glassy 37.9Ta2O5·46.9WO3·15.2GeO2 by r²SCAN with HSE06's shift (remark: a learned potential made the glass) => calculated optical band gap E_g from the Tauc plot 4.285 eV, refractive index at 633 nm 1.897
Hf3SnO8 (space group P2), interstitial hydrogen by DD-RSH-CAM => (+/-) level relative to the valence band maximum 5.69 eV, (+/-) level's depth below the conduction band minimum 1.12 eV
GaAs/MgS0.8125Se0.1875 interface on a (110) GaAs substrate by HSE06+SOC (remark: this method failed a lab check: barrier for electrons) => ΔE_c (MgS0.8125Se0.1875 relative to GaAs) 0.480 eV
CaY2Pd (space group P4/mmm) by DFT (r2SCAN) => ε_2 at 0.5 eV excluding the intraband (Drude) term 41, ε_2 at 0.75 eV excluding the intraband (Drude) term 24, ε_2 at 1 eV excluding the intraband (Drude) term 31, ε_2 at 1.25 eV excluding the intraband (Drude) term 20, ε_2 at 1.5 eV excluding the intraband (Drude) term 16, ε_2 at 2 eV excluding the intraband (Drude) term 12
Sc4Zn (space group I4/mmm) by DFT (r2SCAN) => Fermi-level DOS projected onto Sc 3d orbitals (per eV per Sc atom) 0.83, Fermi-level DOS projected onto Zn 3d orbitals (per eV per Zn atom) 0.014
CeHf7O16 (space group P1) by DFT (r2SCAN) => 1D u_rms(Ce) at 0 K 0.029 Å, 1D u_rms(Hf) at 0 K 0.027 Å, 1D u_rms(O) at 0 K 0.053 Å
Y2ZnPtO6 (space group P21/c), mobile electrons by HSE06+SOC => thermoelectric power (TEP) at 900 K with doping of 1e+18 per cubic centimetre -763 uV/K, thermoelectric power (TEP) at 900 K with doping of 1e+19 per cubic centimetre -564 uV/K, thermoelectric power (TEP) at 900 K with doping of 1e+20 per cubic centimetre -367 uV/K, thermoelectric power (TEP) at 900 K with doping of 1e+21 per cubic centimetre -178 uV/K
Ca2TiO4 (space group Pnma), calcium-on-titanium antisite defect by r²SCAN with HSE06 band edges (remark: further charges may be stable) => (-/2-) level relative to the valence band maximum 2.84 eV, (-/2-) level's depth below the conduction band minimum 2.99 eV
ZrSeTe (space group P63mc), nanosheet, 5 layers thick by HSE06+D3(BJ) => surface electron affinity (EA) 4.89 eV
amorphous Mo67Nb33 by DFT (r2SCAN) (remark: a learned potential made the glass) => gravimetric density 9.324 g/cm^3, average CN 12.89, average distance between bonded atoms 2.933 Å, energy of formation ΔE_f 0.265 eV per atom
TlTaO2F2 (space group P21/c) by hybrid DFT (HSE06) => calculated energy gap 4.67 eV
CdIn2Se4 (space group I-42m) by r²SCAN+rVV10 => elastic stiffness constant C11 50.3 GPa, elastic stiffness constant C12 36.9 GPa, elastic stiffness constant C13 26.1 GPa, elastic stiffness constant C33 44.0 GPa, elastic stiffness constant C44 21.5 GPa, elastic stiffness constant C66 31.9 GPa
rhombohedral KIO3 by DFT (r2SCAN) => average electron effective mass 0.51 m_e
KLaSe4 (space group P4/nbm) by hybrid DFT (HSE06) => calculated energy gap 1.57 eV
CaGa4 (space group C2/m) by DFT (r2SCAN) => ħω_p (intraband, unscreened) 3.42 eV, minimum principal-axis bare plasma energy ħω_p,min 2.43 eV, lowest plasmon energy 13.44 eV, percentage of solar radiation absorbed by an opaque slab 37 %, visible light transmittance of a 10 nm film 13 %, bandwidth of hyperbolic dispersion 0.00 eV
K3Li4Lu7SnO16 (space group R3m) by hybrid DFT (HSE06) => electronic part of the relative permittivity (ε_el) 3.19, frequency of the softest optical mode at the Brillouin-zone center -28 cm⁻¹, maximum zone-center phonon frequency with LO-TO splitting 730 cm⁻¹
Ba4Sr2Te5S (space group Cm) by DFT (r2SCAN) => V/N 40.0 Å³ per atom
La3Mg2In4 (space group C2/m) by DFT (r2SCAN) => reflectivity at 450 nm 52 %, reflectivity at 550 nm 52 %, reflectivity at 633 nm 54 %, reflectivity at 650 nm 54 %
glassy Zr18.18Al18.18O63.64 (at.%), substitutional manganese impurity at the zirconium site, mean over sites, Fermi level at the valence band's top, against δ-Mn and ω-Zr by DFT (r2SCAN) (remark: the same calculation in HSE06 failed its lab check; a learned potential made the glass) => ΔE_f (charge state +1) 5.83 eV, ΔE_f (charge state 0) 5.99 eV, ΔE_f (charge state -1) 7.25 eV, ΔE_f (charge state -2) 9.76 eV
LaY5Se6 (space group C2/m) by DFT (r2SCAN) => visible light transmittance of a 10 nm film 75 %, bandwidth of hyperbolic dispersion 0.00 eV, interband ε_2 averaged over 800–2500 nm 3.9
TlV2O5 (space group P21/c), temperature: 300 by Boltzmann equation in r²SCAN+U => mean relative phonon linewidth at 300 K (r2SCAN+U) 8.5 %
CrB-type YGe, (001) surface, outermost layer YGe, subsurface YGe by DFT (r2SCAN) => surface energy per unit area 1.11 J/m²
MgSnF6 (space group R-3) by DFT (r2SCAN) => lowest zone-centre optic mode frequency (negative when imaginary) 111.2 cm⁻¹, direction-averaged optical dielectric constant 2.021, polarization-averaged long-wavelength refractive index 1.422, signed birefringence (n_ε − n_ω) 0.003
LaNiZr2N4 (space group Cmcm) by DFT (r2SCAN) => average Bader volume of La 17.9 Å^3, average Bader volume of Ni 9.9 Å^3, average Bader volume of Zr 11.0 Å^3, average Bader volume of N 13.1 Å^3
C5H7N2O3PZn (space group P21/c) by r²SCAN+rVV10 => V/N 9.7 Å³ per atom [experimental value: volume = 10.29 Å³/atom (293 K, diffraction)]
La12MgIn3 (space group P4/mmm), (001) surface, outermost layer 2 La, subsurface LaIn, 2 La, LaIn, 2 La and LaIn and, on the other side, outermost layer LaMg, subsurface 2 La by DFT (r2SCAN) => surface energy γ̄ (mean of top and bottom surfaces) 0.76 J/m², isotropic part of the mean tensile surface stress 0.4 N/m
ThOS (space group P4/nmm) by DFT (r2SCAN) => mean Bader charge on thorium atoms 2.61 e, mean Bader charge on oxygen atoms -1.36 e, mean Bader charge on sulfur atoms -1.25 e
Pb0.244Sr0.756Se (space group Fm-3m), random substitutional alloy by r²SCAN+rVV10 => V/N 30.1 Å³ per atom
FeS2(100) grown on SrO2(001) by r²SCAN+rVV10 => W_sep 0.388 J/m², d_min (film–substrate) 2.78 Å, dipole-induced potential shift at the interface 0.127 eV
In2W3O12 (space group Pbcn), +3% biaxial strain in the (001) plane, other dimensions held by hybrid DFT (HSE06) => calculated energy gap 5.84 eV
Sc2AgZn (space group Cmcm) by DFT (r2SCAN) => V/N 19.2 Å³ per atom
Ag2BeSnS4 (space group I-4), 119Sn Mössbauer effect by DFT (r2SCAN) => tin isomer shift referenced to SnO2 or CaSnO3 1.43 mm/s, quadrupolar splitting for Sn 0.11 mm/s, V_zz(Sn) -1.33 ×10²¹ V/m², tin electric field gradient (EFG) asymmetry parameter 0.00